First-principles data

[r2SCAN+rVV10] Al2Po3 [Imm2, no. 44]: hole mass (along a) = 0.22 m_e, hole mass (along c) = 1.2 m_e, hole mass (along b) = 2.8 m_e
[r²SCAN] Ag2InAlO4 [P3, no. 143]: formation energy = -1.67 eV/atom
[HSE06 with spin–orbit coupling] In2GaAs3 [I-4m2, no. 119], conduction electrons: highest power factor over relaxation time (with a coefficient of at least 100 microvolt per K, 900 K) = 3.8 ×10¹⁰ W/(m K² s)
[r²SCAN] TaFeB4 [P6/mmm, no. 191]: field gradient Vzz (Ta) = 11.8 ×10²¹ V/m², field gradient's asymmetry (Ta) = 0.02, quadrupole coupling size (Ta) = 906 MHz, highest NQR line (Ta) = 194 MHz, field gradient Vzz (Fe) = -5.05 ×10²¹ V/m², field gradient's asymmetry (Fe) = 0.70
[HSE06 with spin–orbit coupling] cubic SrHfO3 [Pm-3m], electrons: highest power factor over relaxation time (300 K) = 7.2 ×10¹⁰ W/(m K² s), highest power factor over relaxation time (600 K) = 27 ×10¹⁰ W/(m K² s), highest power factor over relaxation time (900 K) = 55 ×10¹⁰ W/(m K² s)
[r2SCANh] TbMnO3 [Pnma]: lattice constant a = 5.845 Å, lattice constant b = 7.350 Å, lattice constant c = 5.268 Å [experiment: a = 5.831, b = 7.403, c = 5.297 Å (diffraction, on the paper's own axes)]
[BEEF-vdW] Mg2HgZnS4 [P-4m2]: electron effective mass = 0.21 m_e
[r²SCAN] V2In [I4/mmm, no. 139], -1.5% uniaxial strain along [001]: volume = 15.8 Å³/atom